DFT results

DFT (LDA) run on HgTe [F-43m], (001) plane strained biaxially by -3% finished: atomic volume = 33 Å3/atom [observed: unstrained HgTe (F-43m): volume = 33.70 Å³/atom (diffraction)]
DFT (r2SCAN) run on SrMnGe [P4/nmm] finished: atomic volume = 24 Å3/atom [observed: volume = 24.24 Å³/atom (diffraction)]
DFT-PBEsol run on KBa2O6I [Fm-3m] finished: atomic volume = 16 Å3/atom
DFT (r2SCAN) run on SrPd2Ga2 [P4/nmm] finished: atomic volume = 20 Å3/atom
DFT-PBEsol run on CuAlBr4 [I-4] (remark: doubtful: it relaxed to a cell whose proportions differ from the given one's by over 8%) finished: atomic volume = 29 Å3/atom [observed: CuAlBr4 (P-42c): volume = 29.04 Å³/atom (293 K, diffraction)]
DFT (r2SCAN) run on BaMgPF [P4/nmm] finished: atomic volume = 22 Å3/atom
r²SCAN+D3(BJ) run on Sn3S4SeTe [P3m1] finished: atomic volume = 25 Å3/atom
DFT (r2SCAN) run on NdZn3As3 [Ama2] finished: atomic volume = 22 Å3/atom
DFT-PBEsol run on Co2PbGe2 [P-3m1] finished: atomic volume = 16 Å3/atom
DFT (r2SCAN) run on Al3BP3Sb [Amm2] finished: atomic volume = 20 Å3/atom
r²SCAN+D3(BJ)-ATM run on ordered In0.75Al0.25P0.75As0.25 [R3m] finished: atomic volume = 25 Å3/atom
PET-OMat-S (machine-learned potential) run on MgAg2SnS4 [I-4] finished: atomic volume = 24 Å3/atom
DFT (r2SCAN) run on SrCo2Al5 [Immm] finished: atomic volume = 17 Å3/atom
DFT (r2SCAN) run on Li2SrAsH [Cmcm] finished: atomic volume = 17 Å3/atom
HSEsol run on NiCuSb2 [P-3m1], (11-20) plane strained biaxially by +2% finished: atomic volume = 18 Å3/atom [observed: unstrained NiCuSb2 (P-3m1): volume = 18.26 Å³/atom (diffraction)]
DFT (r2SCAN) run on Hf3Zn3C [Fd-3m] finished: atomic volume = 16 Å3/atom
r²SCAN-L run on Ir2CuPtAl4 [C222] finished: atomic volume = 14 Å3/atom
TM run on In3VSe4 [I-43m] finished: atomic volume = 26 Å3/atom
r²SCAN+D3(BJ) run on C6H16O14 [P-1], -0.5% biaxial strain in the (001) plane finished: atomic volume = 7 Å3/atom [observed: unstrained C6H16O14 (P-1): volume = 7.50 Å³/atom (295 K, diffraction)]
PET-MAD-S 1.6+D3(BJ) (machine-learned potential) run on C52H46O4 [P-1], pressurized to 4 GPa finished: atomic volume = 8 Å3/atom [observed: C52H46O4 (P-1) at ambient pressure: volume = 9.51 Å³/atom (100 K, diffraction)]
DFT (r2SCAN) run on ZnBeS2 [Pmn2_1] finished: atomic volume = 17 Å3/atom
DFT (LDA) run on Cs2PbCl2At2 [I4/mmm], pressurized to 1.5 GPa finished: atomic volume = 38 Å3/atom
DFT-PBEsol run on Mn6Si2B [P-62m] finished: atomic volume = 10 Å3/atom
hybrid DFT (HSE06) run on ordered Sr0.5Ca1.5NF [R-3m] finished: atomic volume = 16 Å3/atom